Calculations on trigonal GaAu$_{3}$Mg$_{2}$ (No. 164) with r2SCAN yield an absorption of a small sphere in water (400 to 700 nm) of 8.5 μm²/μm³ and an absorption of a small sphere in water (700 to 1350 nm) of 2.5 μm²/μm³.

With HSE06, we obtain for monoclinic U$_{2}$KCs$_{2}$Si$_{4}$O$_{14}$ (No. 10) a sizes of the largest moments within atomic spheres (U) of 1.69 μB.

With r2SCAN, we obtain for rhombohedral Mo$_{5}$W$_{2}$ (No. 166) an electrons per atom (filled shells, W 5d) of 4.8, a band centre from the Fermi level (filled shells, W 5d) of -3.08 eV, an electrons per atom (filled shells, Mo 4d) of 5.2 and a band centre from the Fermi level (filled shells, Mo 4d) of -3.05 eV.

With r2SCAN, we obtain for CuFeAlS4 (P4122) a bulk modulus of 96 GPa.

With PBEsol, we obtain for monoclinic Al$_{5}$GaP$_{5}$As (No. 8) (biaxially strained by -2% in the (001) plane) a lowest optical phonon at the zone centre (negative if imaginary) of 76.32 cm⁻¹, a mean electronic relative permittivity of 8.862 and a long-wavelength refractive index (mean over directions) of 2.977.

With HSE06, corrected for spin-orbit coupling, we obtain for triclinic WOF$_{4}$ (No. 2) (remark: it relaxed far from the starting structure) a calculated band gap of 6.53 eV.

Calculations on orthorhombic Al$_{2}$GaPdIr$_{2}$Ti$_{3}$ (No. 38) with r2SCAN yield an elastic constant (C11) of 257 GPa, an elastic constant (C12) of 124 GPa, an elastic constant (C13) of 117 GPa, an elastic constant (C22) of 303 GPa, an elastic constant (C23) of 151 GPa and an elastic constant (C33) of 308 GPa.

With optB88-vdW, we obtain for trigonal Ta$_{5}$NbC$_{6}$ (No. 164) a density of states within about 0.4 eV of the Fermi level of 0.328 states/eV per atom.

Calculations on rhombohedral NpIn$_{2}$KI$_{6}$ (No. 146) with r²SCAN+rVV10 yield an energy of formation of -1.06 eV/atom.

Calculations on rhombohedral ZrMgBi$_{2}$O$_{6}$ (No. 146) with r²SCAN shifted to the HSE06 gap+SOC yield a refractive index at 589 nm (across c) of 2.44 and a refractive index at 589 nm (along c) of 2.35.

With r2SCAN, we obtain for tetragonal Ag$_{4}$CuLa$_{5}$ (No. 123) an electrons per atom (filled shells, Ag 4d) of 9.7 and a band centre from the Fermi level (filled shells, Ag 4d) of -5.06 eV.

Calculations on rhombohedral CrGeS$_{3}$ (No. 148) with r²SCAN+rVV10 yield a layer strain when freed of -0.2 %, a layer spacing in the crystal of 6.24 Å and a shortest contact between layers of 3.69 Å.

With r²SCAN+rVV10, we obtain for the cubic TaIr$_{3}$ (100)/cubic TaC (100) interface a work of separation of 3.74 J/m², a shortest distance across of 2.02 Å and a contact potential of 1.53 eV.

Calculations on Sb (0001) deposited on V-terminated SrVO$_{3}$ (001) (cubic perovskite type) with r²SCAN+rVV10 yield a work of separation of 0.54 J/m², a work of adhesion (at most twice the metal's surface energy) of 0.54 J/m², a contact angle of 37 degrees and a spacing of 2.77 Å.

With r²SCAN+SOC, we obtain for SrAg2SnS4 (I222) (remark: The undoped crystal's own electrons and holes change the coefficient by 10 μV/K or more up to 10¹⁸ per cm³ at 600 K and up to 10¹⁹ at 900 K, and the second set's often at heavier doping and lower temperature too. Those values hang on the gap, and on giving electrons and holes the same relaxation time. r2SCAN usually makes a gap too narrow. HSE06 gives these bands a gap of 1.11 eV) a undoped conductivity over relaxation time (300 K) of 1.6e-05 ×10¹⁸ per Ω m s, a undoped conductivity over relaxation time (600 K) of 0.011 ×10¹⁸ per Ω m s and a undoped conductivity over relaxation time (900 K) of 0.12 ×10¹⁸ per Ω m s.

Calculations on SrIrF6 (P-1) with r2SCAN yield an energy above hull of 0.0 meV/atom, a cohesive energy of 4.46 eV/atom, a density of 6.34 g/cm³ and a formation energy with spin-orbit coupling of -2.709 eV/atom.

Calculations on PtAuAg2 (P4mm) with MACE-MPA-0 (machine-learned potential) (remark: without LO-TO splitting) yield a top optical phonon of 148 cm-1.

With HSE06, we obtain for monoclinic Ag$_{2}$La$_{2}$O$_{5}$ (No. 12) an energy of formation of -1.88 eV/atom.

Calculations on Sm-site Y (YSm) in orthorhombic SmSeO$_{3}$Cl (No. 62) (sublattice concentration 1/4) with HSE06 (remark: doubtful) yield a calculated widest gap near the Fermi level of 3.767 eV.

Calculations on trigonal In$_{3}$Pd$_{2}$ (No. 164) with PET-MAD (a learned potential that was trained on r²SCAN), at its own relaxed structure and not DFT's yield an energy of formation of -0.56 eV/atom. As measured, it has a formation enthalpy of -0.591 eV per atom (at 300 K, by direct drop calorimetry).

With r²SCAN+U shifted to the HSE06 gap, we obtain for rhombohedral FeSr$_{3}$NaO$_{6}$ (No. 167) a refractive index at 589 nm (across c) of 2.41 and a refractive index at 589 nm (along c) of 2.40.

Calculations on ScZrCu3 (C2/m) with r2SCAN yield a states at the Fermi level per eV per atom of its element (Sc 3d) of 0.52, a states at the Fermi level per eV per atom of its element (Zr 4d) of 0.97 and a states at the Fermi level per eV per atom of its element (Cu 3d) of 0.076.

Calculations on the tetragonal Ti$_{5}$Si$_{4}$ (100)/hexagonal Sc$_{5}$Si$_{3}$ (0001) interface with r²SCAN+rVV10 yield a work of separation of 2.95 J/m², a shortest distance across of 2.46 Å and a contact potential of 1.35 eV.

With r²SCAN+U+rVV10, we obtain for rhombohedral NiCuF$_{2}$ (No. 166) a field gradient Vzz (Cu) of -2.60 ×10²¹ V/m², a field gradient's asymmetry (Cu) of 0.00, a quadrupole coupling size (Cu) of 13.8 MHz, a highest NQR line (Cu) of 6.91 MHz, a field gradient Vzz (Ni) of 0.29 ×10²¹ V/m² and a field gradient's asymmetry (Ni) of 0.00.

Calculations on high-temperature Ba$_{3}$YB$_{3}$O$_{9}$ with r2SCAN yield an isochoric specific heat at 298 K of 0.410 J/(g K).

With r²SCAN+rVV10 with HSE06 band edges, we obtain for I-42d CuBS2(101) on Ia-3 Sc2O3(100) a valence offset (film less substrate) of 2.11 eV and a conduction offset (film less substrate) of -0.83 eV.

With HSE06, we obtain for AgPd2Rh3Se8 (R3m) a calculated band gap of 0.00 eV.

With r2SCAN, we obtain for Ba6RhPtAu (P-31c) (remark: metallic, and in good metals electrons carry most of the heat) a bulk over shear modulus of 2.21, a longitudinal sound speed of 2.44 km/s, a transverse sound speed of 1.30 km/s, a mean sound speed of 1.45 km/s, a Debye temperature of 122 K and a minimum lattice thermal conductivity of 0.22 W/(m K).

With r2SCAN, we obtain for tetragonal ordered Cd$_{0.2}$Zn$_{0.8}$O (No. 119) (remark: without LO-TO splitting) a top optical phonon of 545 cm-1.

Calculations on cubic TaAlPb$_{2}$O$_{6}$ (No. 225) (biaxially strained by -2% in the (001) plane) with r2SCAN yield an energy relative to the unstrained cell of 10.38 meV/atom and a mean in-plane stress, positive in tension of -6.879 GPa.

With r²SCAN+rVV10, we obtain for the cubic TlBr (110)/tetragonal La$_{2}$O$_{2}$Te (101) interface a work of separation of 0.751 J/m², a shortest distance across of 2.52 Å and an interface dipole of 1.82 eV.

Calculations on orthorhombic SnPbSeTe (No. 25) with SG4 yield an energy of formation of -0.39 eV/atom.